Computed values

According to r2SCAN, tetragonal LaY2Co2B2O3 (space group I4/mmm) has a volume of 12.6 Å³/atom.

Measurements on Ca2ZnSi2O7 (P-421m) find a volume of 12.80 Å³/atom (diffraction). At the HSE06+D3 level, Ca2ZnSi2O7 (space group P-421m) shows a volume of 12.4 Å³/atom.

At the r2SCAN level, tetragonal ZrPdPtAu (space group I-4m2) shows a volume of 16.8 Å³/atom.

At the r2SCAN level, Pd2Ga3 (space group P-3m1) (no spin) shows a volume of 16.2 Å³/atom.

According to r2SCAN, Sc4InAl2N7 (space group R-3m) (at 4.5 GPa) has a volume of 10.5 Å³/atom.

At the PBEsol level, monoclinic GaSb3P3As (space group Pm) shows a volume of 21.9 Å³/atom.

At the HSE12s level, tetragonal ScAuAg (space group I4mm) (uniaxial [110] strain of -2%) shows a volume of 18.4 Å³/atom.

At the r2SCAN level, hexagonal LaCo4B (space group P6/mmm) shows a volume of 13.0 Å³/atom.